Calculations on Bi3SiS6 in Cmc21 with hybrid DFT (HSE06) yield a calculated bandgap energy of 0.00 eV. Calculations on Co4AgPd in P4/mmm with PBEsol+DMFT yield a calculated bandgap energy of 0.00 eV. With GW (G₀W₀@r²SCAN), we obtain for Sr2NiPdS4 in C2/m (constrained to the Sr2NiPdSe4 lattice) a calculated bandgap energy of 0.97 eV. Calculations on SbSeS in Cm with rev-vdW-DF2 yield a calculated bandgap energy of 0.82 eV. With hybrid DFT (HSE06), we obtain for RuGa2 in Fddd ((100)-plane biaxial strain: -1%) a calculated bandgap energy of 0.66 eV. Measurements on unstrained RuGa2 (Fddd) find a band gap of 0.42 eV. With LAK, we obtain for TaNi2Al in Fm-3m (constrained to the HfNi2Al lattice) a calculated bandgap energy of 0.00 eV. Experiment gives unstrained TaNi2Al (Heusler, Fm-3m) a band gap of 0 eV (a metal, no gap). Calculations on a NbW3Mo2(110) slab in Imma (8.1 Å thin film) with DFT (PBEsol) yield a calculated bandgap energy of 0.00 eV. With hybrid DFT (HSE06), we obtain for LaAlTeSe in Pm (uniaxially strained by -2.25% along [010]) a calculated bandgap energy of 0.61 eV. With optB88-vdW, we obtain for Pb2Cd2S3Se in R3m a calculated bandgap energy of 0.75 eV. With hybrid DFT (HSE06), we obtain for VS in P2/c a calculated bandgap energy of 2.38 eV. Calculations on C16H14BrNO2S2 in P-1 with hybrid DFT (HSE06) yield a calculated bandgap energy of 2.87 eV. With DFT (r2SCAN), we obtain for Fr2Na6Te3Se in Fmm2 a calculated bandgap energy of 1.75 eV. Calculations on MoAl2 in P2/m (on the lattice of TiAl2) with HSE03 yield a calculated bandgap energy of 0.00 eV. When unstrained MoAl2 (phase not stated) is measured, the band gap is 0 eV (metallic, no gap). Calculations on LaNpO2S in P3m1 with hybrid DFT (HSE06) yield a calculated bandgap energy of 1.82 eV. Calculations on SbPOCl8 in Pnma with HSE06+D3(BJ) yield a calculated bandgap energy of 3.38 eV. With hybrid DFT (HSE06), we obtain for Cd2OS in Cm a calculated bandgap energy of 1.19 eV. With r²SCAN+U, we obtain for MnGa2SbO8 in Cmmm a calculated bandgap energy of 0.00 eV. With r²SCAN+D3(BJ), we obtain for an ultrathin sheet of Mg2SeI2 in P-3m1 (1-layer-thick film) a calculated bandgap energy of 3.25 eV. With hybrid DFT (HSE06), we obtain for Mn2Se3 in R-3m a calculated bandgap energy of 0.00 eV. With evGW0, we obtain for demicheleite-(Br) (bismuth sulfobromide) in Pnma (using the r2SCAN-rVV10 relaxed structure) a calculated bandgap energy of 3.00 eV. In the lab, it shows an optical gap of 1.96 eV (optical absorption). Calculations on Rb2BaP4O12 in I-4 with DFT (r2SCAN) yield a calculated bandgap energy of 6.36 eV. Calculations on AuIn2Cu2Sb in R-3m with DFT (PBEsol) yield a calculated bandgap energy of 0.00 eV. With PBE0, we obtain for manganese phosphorus trisulfide in C2/m (using the r2SCAN-rVV10 relaxed structure) a calculated bandgap energy of 3.66 eV. Experiment gives it a band gap of 3.0 eV (monoclinic). Calculations on Ca2SeF2 in P-3m1 with GW (G₀W₀@HSE06) yield a calculated bandgap energy of 5.00 eV. With DFT (r2SCAN), we obtain for Sc2Cu4Be3 in Fmmm a calculated bandgap energy of 0.00 eV. With hybrid DFT (HSE06), we obtain for C7H14Cl2O3 in Pmn21 a calculated bandgap energy of 6.43 eV. With hybrid DFT (HSE06), we obtain for calcium magnesium silicide in Pnma a calculated bandgap energy of 0.29 eV. As measured, it has a band gap of 0.26 eV (photoemission). With DFT (r2SCAN), we obtain for Sc4Rh2CuZn in R-3m a calculated bandgap energy of 0.00 eV. With r²SCAN+D4, we obtain for Ba4SrTe5 in R-3m a calculated bandgap energy of 1.97 eV. Calculations on Sn5Pb2Si3 in R3m with MN15-L yield a calculated bandgap energy of 0.00 eV. With PBEsol with its own U and V, we obtain for zirconium nickel tin half-Heusler (structure relaxed at the r²SCAN level) (remark: with U alone) a calculated bandgap energy of 0.34 eV. Experimentally, it has a band gap of 0.66 eV (half-Heusler, single crystal, ARPES). Calculations on Mg2CdNi3Zn2 in Immm (constrained to the Mg2CdPd3Zn2 lattice) with r²SCAN+rVV10 yield a calculated bandgap energy of 0.00 eV.